r²SCAN predicts that cubic LiVOsGe (No. 216) has an E_hull of 0.0 meV/atom, an E_coh per atom of 4.93 eV/atom, a density of 10.2 g cm⁻³ and a ΔE_f with SOC of -0.357 eV/atom.

r2SCAN+U shifted to the HSE06 gap gives orthorhombic VWO4 (No. 33) a theoretical absorption onset relative to the band gap of 0.08 eV, a direct absorption edge (α = 10 μm⁻¹) of 0.89 eV, a direct contribution to the absorption coefficient at 589 nm of 29 per μm and an ideal solar conversion efficiency of a 0.5 micron thick PV cell without phonon-assisted absorption of 9.1 %.

r²SCAN predicts that tetragonal LiCuMn5Te8 (No. 111) (wavelength: 633, thickness: 10) has a smallest principal value of ħω_p of 2.14 eV, an E_p,mid/E_p,max of the three principal plasma energies of 0.85, an energy width ΔE of the transparent range above the lowest plasmon resonance of 0.00 eV, a reflectivity at 633 nm of 8 %, a LSPR quality factor −ε′/ε″ (λ = 633 nm) of 0.00 and a lightness in CIE L*a*b* colour space of 44.

HSE06 predicts that the point defect S(i) in monoclinic KHfS2F (No. 11) has a (2+/0) level relative to the valence band maximum of 0.50 eV and a (2+/0) level's depth below the conduction band minimum of 2.25 eV.

r2SCAN with HSE06 band edges predicts that the point defect V(As) in cubic ordered Ga0.25Al0.75As (No. 215) (growth conditions giving the lowest defect formation energy) (remark: further charges may be stable) has a midgap formation energy of 3.39 eV.

r2SCAN with spin–orbit coupling predicts that monoclinic Ba4AsPCl2 (No. 10) has a spin splitting of the valence band of 0.00 meV, a linear spin-splitting coefficient for holes of 0.00 eV Å, a spin-orbit-induced spin splitting in the conduction band of 0.00 meV and a spin-splitting coefficient α for conduction electrons of 0.00 eV Å.

r²SCAN predicts that hexagonal DyMgPd (No. 189) has a ρλ product along the least favorable axis of 22.8 ×10⁻¹⁶ Ω m².

revPBE+D3 predicts that L12 ZrRh3 (No. 221) has a formation energy from the elements of -0.7 eV/atom.

HSE06 gives orthorhombic silicon monoselenide (No. 74) a theoretical band gap E_g of 0.7 eV.

r²SCAN gives orthorhombic ScAlGe (No. 63) a B_0 of 96 GPa.

TASK gives tetragonal AlB4N5 (No. 119) ((100) plane strained biaxially by -1.5%) a hole effective mass m_h* harmonically averaged over directions of 0.916 m_e.

r²SCAN predicts that orthorhombic Mg3Rh2Pt (No. 65) has a single-crystal elastic constant C44 of 83.8 GPa, a single-crystal elastic constant C55 of 84.1 GPa and a single-crystal elastic constant C66 of 53.6 GPa.

r²SCAN gives Pt3Fe deposited on a-ZrO2 (remark: a learned potential made the glass) a separated-electrode WF of 5.220 eV and an unrelaxed work of separation of 1.686 J/m².

r²SCAN gives monoclinic AlRh (No. 12) a mean density of states in a window of roughly ±0.2 eV centred on E_F of 0.483 states/eV per atom.

SevenNet-0 (machine-learned potential) gives LN-type zinc metastannate a C44 of 60.66 GPa, a ν (Hill average) of 0.330, a speed of sound (longitudinal, polycrystalline) of 6.245 km s⁻¹, a polycrystalline transverse sound velocity of 3.147 km s⁻¹ and a θ_D from elastic constants of 462.2 K.

r2SCAN with spin–orbit coupling gives PtSeO3 (P21/m) an intrinsic conductivity normalised by the relaxation time τ at 900 K of 8.5e-05 ×10¹⁸ per Ω m s.

r²SCAN predicts that hexagonal LaAu3 (No. 194) has a smallest gold–gold separation d_min of 2.92 Å and a minimum La–Au interatomic distance of 3.16 Å.

r²SCAN predicts that orthorhombic Mg5TiAu6 (No. 71) has a single-crystal elastic constant C44 of 54.1 GPa, a single-crystal elastic constant C55 of 21.6 GPa and a single-crystal elastic constant C66 of 56.2 GPa.

r2SCAN+rVV10 with HSE06 band edges predicts that the point defect Se(i) in monoclinic ordered GeTe0.5Se0.5 (No. 6) (remark: further charges may be stable) has a (0/2-) level relative to the valence band maximum of 0.16 eV and a (0/2-) level's depth below the conduction band minimum of 0.04 eV.

r2SCAN+rVV10 gives triclinic CsPb2PdBr8 (No. 2) a minimum Pd–Br interatomic distance of 2.47 Å, a minimum Pb–Br interatomic distance of 2.94 Å and a minimum Cs–Br interatomic distance of 3.60 Å.

When NaMgSb (P4/nmm) is measured, the volume is 27.57 Å³/atom (diffraction). LDA gives NaMgSb (F-43m) a volume per atom of 27 A^3/atom.

r2SCAN+U predicts that monoclinic NiMnO2F2 (No. 13) (remark: without scattering by spins) has a κ_ph,a (300 K, r2SCAN+U BTE) of 13.34 W/m-K, a b-axis lattice thermal conductivity κ_l at T = 300 K from Boltzmann transport theory at the r²SCAN+U level of 13.95 W/m-K, a phonon thermal conductivity in the c direction at 300 K from the BTE with r2SCAN+U force constants of 19.23 W/m-K, a largest principal value of the r2SCAN+U BTE lattice thermal conductivity tensor at 300 K of 19.25 W/m-K and a r2SCAN+U BTE mean phonon thermal conductivity at 300 K neglecting phonon-isotope scattering of 15.71 W/m-K.

r²SCAN predicts that 6R-calcium disilicide has an average vibrational frequency of the calcium atoms of 171 cm-1 and an average vibrational frequency of the silicon atoms of 283 cm-1.

r²SCAN gives orthorhombic Sc3AlN (No. 65) a ρλ product along the least favorable axis of 51.8 ×10⁻¹⁶ Ω m².

r²SCAN predicts that tetragonal TaIr3Ga2 (No. 123) has a volume per atom of 14 A^3/atom.

r2SCAN+rVV10 gives trigonal CsNBr (No. 164) a smallest nitrogen–nitrogen separation d_min of 1.10 Å and a minimum Cs–Br interatomic distance of 3.55 Å.

r²SCAN predicts that triclinic Yb4Hf3O12 (No. 2) has a number of 2p electrons per oxygen atom in filled states of 4.9 and an O 2p-band center vs. VBM (occupied states) of -2.65 eV.

r²SCAN gives Fe2TiSn (P4/mmm) an unscreened free-carrier plasma energy ħω_p of 4.31 eV, a smallest principal Drude plasma energy ħω_p of 3.64 eV, an energy of the lowest plasmon mode of 16.72 eV, a LSPR quality factor −ε′/ε″ (λ = 633 nm) of 0.18, a solar absorptance of an opaque sample of 42 % and a VLT (10 nm film) of 29 %.

HSE06 predicts that RbCaCrO4 (P21/m) has a theoretical band gap E_g of 2.2 eV.

r²SCAN predicts that the point defect Cu(Si) in non-crystalline La2Si2O7 (site-to-site average) (remark: the same calculation in HSE06 failed its lab check; a learned potential made the glass) has a (-/2-) level relative to the valence band maximum of 1.55 eV and a (2-/3-) level relative to the valence band maximum of 2.98 eV.

r2SCAN+U predicts that cubic Na6MnF8 (No. 225) has an average on-site plus induced spin moment μ_s per Mn of 5 Bohr magnetons.

r2SCAN+rVV10 gives tetragonal RbKMg2Sb2 (No. 99) a volume per atom of 33 A^3/atom.